AgMgSn (I4mm); HSE06 (remark: doubtful: it relaxed to a cell whose proportions differ from the given one's by over 8%); lowest Γ-point phonon frequency excluding acoustic modes (imaginary reported as negative): 43.30 cm⁻¹
C7H7CeN2O8 (P-1); r2SCAN+rVV10; E_above_hull: 148 meV/atom; E_coh: 5.29 eV atom⁻¹; D_calc: 2.56 g/cm³
KPrGeS4 (P21); r2SCAN+rVV10; shortest Ge–S distance: 2.18 Å; shortest Pr–S distance: 2.89 Å; shortest K–S distance: 3.20 Å
ScMoSi (Pnma); the RPA on the bulk modulus (on r2SCAN's orbitals); RPA bulk modulus: 152 GPa
Sc3Rh2In3 (P-62m); r2SCAN; spectral width of the hyperbolic regime: 0.00 eV; interband ε2 averaged over 800–2500 nm: 47
Sr2YAuO6 (Fm-3m); PBEsol; νH: 0.314; longitudinal sound velocity vl (polycrystalline): 5.854 km s⁻¹; vt (polycrystal): 3.050 km s⁻¹; Debye temperature from elastic constants: 423.0 K
I41/amd CaCrO4(101)/C2/m Al2O3(100); r2SCAN+rVV10 with HSE06 band edges; valence-band offset (film minus the substrate): -0.08 eV; conduction-band offset (film minus the substrate): -3.16 eV
SrAgScTe3 (P21/m), holes; HSE06+SOC; peak τ-scaled power factor σS²/τ at 300 K: 3.7 ×10¹⁰ W/(m K² s); peak τ-scaled power factor σS²/τ at 600 K: 12 ×10¹⁰ W/(m K² s); peak τ-scaled power factor σS²/τ at 900 K: 21 ×10¹⁰ W/(m K² s)
Ba6Si2O (P21/c); r2SCAN; E_above_hull: 63 meV/atom; E_coh: 3.58 eV atom⁻¹; D_calc: 4.39 g/cm³
Mn2OsSi (Pmmm), (100)-plane biaxial strain: +2.4%, cell clamped out of plane; r2SCAN (remark: doubtful: the run may have ended in a false, metastable or unconverged electronic or spin state; without LO-TO splitting); ω_max(Γ): 338 cm⁻¹
La2CoF8 (C2/m); r2SCAN+U; μ_0M_s: 0.21 T
ordered Cd0.5Mg0.5S (P4/mmm); TM; volume per atom: 18.9 Å3/atom
Si3GeSn2 (P3m1); LDA; density of states within about 0.2 eV of the Fermi energy: 0.022 states/eV per atom
wurtz-stannite AgCd2GaS4, (001) in-plane biaxial strain of -1.5%; PBEsol; direction-averaged hole mass mh (harmonic mean): 0.371 m_0; strain-induced change in total energy: 3.635 meV/atom; direction-averaged in-plane stress σip (positive for tension): -1.561 GPa
ordered SnS1.5Se0.5 (P-1), (100)-plane biaxial strain: +1.6%, cell clamped out of plane; HSE06+D3(BJ); calculated minimum direct band gap: 1.521 eV; strain-induced change in total energy: 6.043 meV/atom; direction-averaged in-plane stress σip (positive for tension): 2.555 GPa
La2Rh3Ga2 (Cmcm); r2SCAN; number of 5d electrons per lanthanum atom in filled states: 2.0; normalized first moment of the occupied La 5d projected density of states about EF: -2.59 eV; number of 4f electrons per lanthanum atom in filled states: 0.2; normalized first moment of the occupied La 4f projected density of states about EF: -1.76 eV; number of 4d electrons per rhodium atom in filled states: 8.4; normalized first moment of the occupied Rh 4d projected density of states about EF: -2.34 eV
Ge2Pb5C (Pmm2); HISS (remark: doubtful: it relaxed to a cell whose proportions differ from the given one's by over 8%); lowest Γ-point phonon frequency excluding acoustic modes (imaginary reported as negative): 13.66 cm⁻¹
ScMg4Pt15 (P4/mmm); r2SCAN; Sc 3d partial density of states at the Fermi level per eV per Sc atom: 0.34; Pt 5d partial density of states at the Fermi level per eV per Pt atom: 0.87
FeV(PO4)2(OH)2 (P-1); r2SCAN+U; mean-field critical temperature: 32 K; Weiss constant θ: -34 K; width of the magnon spectrum: 3.4 meV; speed of the fastest magnons: 3.1 km s⁻¹; spin-wave velocity along the slowest direction: 0.38 km s⁻¹
FeHfSbO6 (P42nm); r2SCAN+U; one-dimensional rms displacement of Fe atoms at 0 K: 0.039 Å; one-dimensional rms displacement of Hf atoms at 0 K: 0.028 Å; one-dimensional rms displacement of Sb atoms at 0 K: 0.028 Å; one-dimensional rms displacement of O atoms at 0 K: 0.053 Å
NpB12H12 (P1); r2SCAN; spacing between the uppermost valence band and the next one of like spin: 0.02 eV
NaYO2 (C2/c); HSE06; volume per atom: 13.6 Å3/atom [measured: volume 13.62 Å³/atom (diffraction)]
Ba2Ca(PO4)2 (C2/m), n-type carriers; r2SCAN+SOC; Seebeck coefficient S at T = 600 K and doping concentration 1e+18 cm⁻³: -538 μV/K; Seebeck coefficient S at T = 600 K and doping concentration 1e+19 cm⁻³: -342 μV/K; Seebeck coefficient S at T = 600 K and doping concentration 1e+20 cm⁻³: -159 μV/K; Seebeck coefficient S at T = 600 K and doping concentration 1e+21 cm⁻³: -47 μV/K
RbFeVSe3 (P21/m); r2SCAN; on-site magnetic moment m_Fe: 3.27 μ_B; on-site magnetic moment m_V: -1.79 μ_B
CrUSe3 (Pnma), T/K = 300; r2SCAN; third-order force as a percentage of the second-order force for classical thermal displacements: 19; 4ph percentage of the scattering rate of heat-carrying modes: 14; coherences' conductivity κC as a percentage of total lattice thermal conductivity: 14
ordered In0.5Ga0.5P0.25As0.75 (P3m1); vdW-DF3-opt2; lowest Γ-point phonon frequency excluding acoustic modes (imaginary reported as negative): 36.42 cm⁻¹
YAsTe (P4/nmm), pressure: 1.5 GPa; PBEsol; lowest Γ-point phonon frequency excluding acoustic modes (imaginary reported as negative): 46.58 cm⁻¹
monoclinic GaTe (C2/m), +4.5% uniaxial strain along [010]; rVV10; strain-induced change in total energy: 9.369 meV/atom; uniaxial stress (tension positive): 2.050 GPa
CoPt9Zn2 (P4/mmm); r2SCAN; electronic density of states at the Fermi level N(EF): 0.72 per eV per atom
ordered In0.25Ga0.75N (Cm); r2SCAN+SOC; undoped electrical conductivity over relaxation time at 900 K: 0.0013 ×10¹⁸ per Ω m s
Fm-3m Al(100) on a P212121 BaGeO3(001) substrate; r2SCAN+rVV10 (remark: this method failed a lab check: work of separation); work of separation: 0.79 J/m²
PdCuIn4 (P4/mmm); PBEsol; bulk modulus B: 80 GPa